Computed values

At the r²SCAN level, trigonal silver fulminate (AgNCO) (space group R-3) (at 8 GPa) shows a lattice constant a of 13.94 Å, a lattice constant c of 5.735 Å, a density of 4.642 g/cm³, a mean distance to the nearest neighbour of 1.422 Å, a shortest distance from N to its first shell of neighbours of 1.168 Å and a change in volume of -18.96 %. When AgNCO (trigonal, R-3) at ambient pressure is measured, the density is 3.796 g/cm³ (single crystal, X-ray density, X-ray diffraction). When AgNCO (R-3) at ambient pressure is measured, a = 15.39, c = 5.713 Å (diffraction).